{"formula": "monoclinic MnTiVSe2S2 (201)", "sg": "No. 8", "case": "a half-occupied layer of Mn termination above S, from the bulk band edges", "xc": "r2SCAN meta-GGA", "surface electron affinity [eV]": 4.2}
{"formula": "WSSe", "sg": "Pmma", "case": "sheet, 1 layer", "xc": "rVV10", "surface electron affinity [eV]": 3.9}
{"formula": "triclinic WReS4", "sg": "No. 2", "case": "ultrathin sheet, 1 monolayer", "xc": "r2SCAN meta-GGA", "surface electron affinity [eV]": 5.8}
{"formula": "tetragonal HfTi2Pt4Sb4 (101)", "sg": "No. 121", "case": "a half-occupied layer of Sb termination above Pt, from the bulk band edges", "xc": "HSE06 hybrid DFT", "surface electron affinity [eV]": 3.5}
{"formula": "tetragonal KAgSe (100)", "sg": "No. 129", "case": "KAgSe termination above KAgSe, from the bulk band edges", "xc": "r2SCAN+rVV10", "surface electron affinity [eV]": 3.0}
{"formula": "monoclinic HfZrS2Se2", "sg": "No. 12", "case": "ultrathin sheet, 5-layer-thick film", "xc": "r2SCAN+D3(BJ)", "surface electron affinity [eV]": 5.2}
{"formula": "rhombohedral ZrSe2 (0001)", "sg": "No. 166", "case": "Se termination above Zr, from the bulk band edges", "xc": "r2SCAN+rVV10", "surface electron affinity [eV]": 5.4, "experimental value": "ZrSe2 (P-3m1): surface electron affinity = 5.02 eV ((001) face, photoemission threshold minus known band gap)"}
{"formula": "3R-AgRhO2 (0001)", "case": "O termination above Rh, from the bulk band edges", "xc": "HSE06 hybrid DFT", "surface electron affinity [eV]": 6.1}
{"formula": "α-HGaO2 (010)", "sg": "No. 62", "case": "thickness t = 4.5 Å", "xc": "DFT (PBEsol)", "surface electron affinity [eV]": 5.7}
{"formula": "Sr3CoRuO6", "sg": "C2/c", "case": "(100) surface, ending in O over SrCo, from the bulk band edges", "xc": "r2SCAN+U", "surface electron affinity [eV]": 3.1}
{"formula": "monoclinic CdZn2O3 (33-1)", "sg": "No. 9", "case": "O termination above CdZn2O, from the bulk band edges", "xc": "HSE06 hybrid DFT", "surface electron affinity [eV]": 5.0}
{"formula": "LaFI2", "case": "ultrathin sheet, 2L, parallel orientation, I eclipsing I", "xc": "HSE12", "electron affinity [eV]": 3.3}
{"formula": "triclinic La2W2O9 (010)", "sg": "No. 2", "case": "2 O termination above La, from the bulk band edges", "xc": "r2SCAN meta-GGA", "surface electron affinity [eV]": 3.4}
{"formula": "orthorhombic SiS", "sg": "No. 36", "case": "ultrathin sheet, 1 monolayer", "xc": "MS-B86bl", "surface electron affinity [eV]": 4.4}
{"formula": "tetragonal Cu2CdGeS4 (103)", "sg": "No. 121", "case": "S termination above Ge, from the bulk band edges", "xc": "r2SCAN meta-GGA", "surface electron affinity [eV]": 4.6}
{"formula": "rhombohedral SnGeTe2 (0001)", "sg": "No. 166", "case": "a half-occupied layer of Ge termination above Te, from the bulk band edges", "xc": "r2SCAN+rVV10", "surface electron affinity [eV]": 4.0}